Computed values

| compound | symmetry | functional | remark | result | experimental value |
|---|---|---|---|---|---|
| P₂S₃ | P2₁/c, No. 14 | r2SCAN+rVV10 | - | density 2.32 g/cm3; formation energy ΔEcp relative to the most competing phases 26 meV/atom; cohesion energy 3.45 eV per atom | - |
| SnIrCo₂ | I4/mmm, No. 139 | DFT (r2SCAN) | - | density 12.72 g/cm3; formation energy ΔEcp relative to the most competing phases 209 meV/atom; cohesion energy 4.88 eV per atom; total DOS at the Fermi energy 0.54 per eV per atom | - |
| Ta₃S₄ | P6₃/m, No. 176 | vdW-DF3-opt2 | - | density 8.41 g/cm3; formation energy ΔEcp relative to the most competing phases 24 meV/atom; total DOS at the Fermi energy 0.47 per eV per atom | - |
| ordered Ga₁.₂₅Al₀.₇₅Se₃ | R3m, No. 160 | r2SCAN+rVV10 | - | density 4.97 g/cm3; formation energy ΔEcp relative to the most competing phases 25 meV/atom; cohesion energy 3.72 eV per atom | - |
| Ta6Mo5Co | Immm | DFT (r2SCAN) | - | density 13.80 g/cm3; formation energy ΔEcp relative to the most competing phases 21 meV/atom; cohesion energy 6.90 eV per atom; total DOS at the Fermi energy 0.54 per eV per atom | - |
| FeRu2Co2Pt4 | Cm | DFT (r2SCAN) | - | density 15.32 g/cm3; average nearest-neighbor distance 2.652 angstrom; cell parameter a 8.547 angstrom; unit-cell edge length b 3.830 angstrom; c 8.072 angstrom; lattice parameter β (conventional cell) 108.5 ° | - |
| NbYO₄ | I4₁/amd, No. 141 | DFT (r2SCAN) | - | density 4.668 g/cm3; average nearest-neighbor distance 1.915 angstrom; cell parameter a 7.246 angstrom; c 6.661 angstrom; avg. NN distance at the Nb site (4 neighbors) 1.843 angstrom | NbYO4 (C2/c): density 5.52 g/cm³ |
| AuSr₄NaS₄ | Cmcm, No. 63 | DFT (r2SCAN) | - | density 4.31 g/cm3; cohesion energy 4.35 eV per atom; total DOS at the Fermi energy 0.02 per eV per atom | - |
| Cs2U3O8(TeO3)2 | P-1 | DFT (r2SCAN) | - | density 5.84 g/cm3; formation energy ΔEcp relative to the most competing phases -31 meV/atom; cohesion energy 5.52 eV per atom | - |
| Be₃ZnSe₄ | I4̄2m, No. 121 | r2SCAN+rVV10 | - | density 4.63 g/cm3; formation energy ΔEcp relative to the most competing phases 14 meV/atom; cohesion energy 3.92 eV per atom | - |
| Ga₁₁O₁₅N | P1, No. 1 | DFT (r2SCAN) | - | density 6.07 g/cm3; formation energy ΔEcp relative to the most competing phases 43 meV/atom; cohesion energy 4.85 eV per atom | - |
| ErRbSbF₇ | P1̄, No. 2 | r2SCAN+rVV10 | - | density 5.34 g/cm3 | - |
| ZnAuNb₃ | P2₁3, No. 198 | DFT (r2SCAN) | - | density 10.63 g/cm3; formation energy ΔEcp relative to the most competing phases 50 meV/atom; cohesion energy 4.97 eV per atom; total DOS at the Fermi energy 0.73 per eV per atom | - |
| Os₃O₈ | Cmmm, No. 65 | DFT (r2SCAN) | - | density 8.22 g/cm3; formation energy ΔEcp relative to the most competing phases 58 meV/atom; cohesion energy 5.30 eV per atom; total DOS at the Fermi energy 0.30 per eV per atom | - |
| YRb₅O₄ | Pmmn, No. 59 | DFT (r2SCAN) | - | density 3.84 g/cm3; formation energy ΔEcp relative to the most competing phases 9 meV/atom; cohesion energy 3.73 eV per atom | - |
| Ti₂SrH₆ | P2₁/c, No. 14 | DFT (r2SCAN) | - | density 3.46 g/cm3; formation energy ΔEcp relative to the most competing phases 54 meV/atom; cohesion energy 3.33 eV per atom; total DOS at the Fermi energy 0.27 per eV per atom | - |
| amorphous Ge28Sb7Si6Te59 | - | r2SCAN+rVV10 | a learned potential made the glass | density 5.336 g/cm3; modulus of elasticity in tension 22.942 GPa; average atomic coordination 2.794; average bond length d_avg 2.717 angstrom; E_form 0.039 eV per atom | - |
| melt-quenched amorphous Si₂₀Y₁₁.₂K₅Ca₂.₃O₆₁.₅ | - | r2SCAN+rVV10 | a learned potential made the glass | density 3.27 g/cm3 | - |
| GaHF₄ | P2₁/c, No. 14 | r2SCAN+rVV10 | - | density 3.70 g/cm3; formation energy ΔEcp relative to the most competing phases 22 meV/atom; cohesion energy 3.99 eV per atom | - |
| Ga₇Co₃ | Im3̄m, No. 229 | DFT (r2SCAN) | - | density 7.52 g/cm3; formation energy ΔEcp relative to the most competing phases 105 meV/atom; cohesion energy 3.50 eV per atom; total DOS at the Fermi energy 0.43 per eV per atom | - |
| CrNa₃O₈ | I4̄2m, No. 121 | DFT-PBEsol | - | density 3.013 g/cm3; average nearest-neighbor distance 1.710 angstrom; cell parameter a 6.067 angstrom; c 7.455 angstrom; mean first-shell distance at the Na site 2.647 angstrom | - |
| In₅IrYb | P4/mmm, No. 123 | DFT (r2SCAN) | - | density 9.753 g/cm3; average nearest-neighbor distance 2.889 angstrom; cell parameter a 4.644 angstrom; c 7.414 angstrom; avg. NN distance at the Ir site (8 neighbors) 2.761 angstrom | a = 4.62, c = 7.402 Å (diffraction) |
| SnIn₁₀MgTe₁₂Se₆ | P1, No. 1 | r2SCAN+rVV10 | - | density 5.40 g/cm3; formation energy ΔEcp relative to the most competing phases 52 meV/atom; cohesion energy 3.09 eV per atom | - |
| FeSrF₆ | R3̄, No. 148 | DFT (r2SCAN) | doubtful: two programs disagree under PBEsol | density 3.659 g/cm3; average nearest-neighbor distance 1.911 angstrom; cell parameter a 5.232 angstrom; c 14.79 angstrom; avg. NN distance at the Sr site (6 neighbors) 2.446 angstrom | - |
| melt-quenched amorphous Ti₁₂.₄Nb₉.₅Si₅.₅Al₅.₂O₆₇.₄ | - | r2SCAN+rVV10 | a learned potential made the glass | density 3.69 g/cm3 | - |
| SnMg₄Te₅ | Imm2, No. 44 | DFT (r2SCAN) | - | density 3.958 g/cm3; average nearest-neighbor distance 2.822 angstrom; cell parameter a 4.579 angstrom; unit-cell edge length b 23.96 angstrom; c 6.531 angstrom; avg. NN distance at the Mg site (4 neighbors) 2.802 angstrom | - |
| In4S5 | P-3m1 | r2SCAN+rVV10 | - | density 4.66 g/cm3; cohesion energy 3.53 eV per atom; total DOS at the Fermi energy 0.158 per eV per atom | - |
| V₂Ca₂O₇ | P1̄, No. 2 | r2SCAN+U | - | density 3.01 g/cm3 | - |
| AlMn₃C | Pm3̄m, No. 221 | DFT (r2SCAN) | - | density 5.45 g/cm3; formation energy ΔEcp relative to the most competing phases -8 meV/atom; cohesion energy 4.36 eV per atom; total DOS at the Fermi energy 0.51 per eV per atom | - |
| melt-quenched amorphous Zn₁₉.₂Si₇.₇W₇.₇Mg₃.₈O₆₁.₅ | - | r2SCAN+rVV10 | a learned potential made the glass | density 5.145 g/cm3; modulus of elasticity in tension 73.3 GPa; cation coordination number (mean) 4.51; average bond length d_avg 1.900 angstrom; E_form -2.23 eV per atom | - |
| Ru2B3 | P63/mmc | DFT (r2SCAN) | - | density 8.33 g/cm3; formation energy ΔEcp relative to the most competing phases -28 meV/atom; cohesion energy 6.59 eV per atom; total DOS at the Fermi energy 0.19 per eV per atom | density 8.32 g/cm³ (hexagonal, theoretical density) |
| Ru₂Ca₅N₆ | C2/c, No. 15 | DFT (r2SCAN) | - | density 4.10 g/cm3; formation energy ΔEcp relative to the most competing phases 70 meV/atom; cohesion energy 4.70 eV per atom; total DOS at the Fermi energy 0.37 per eV per atom | - |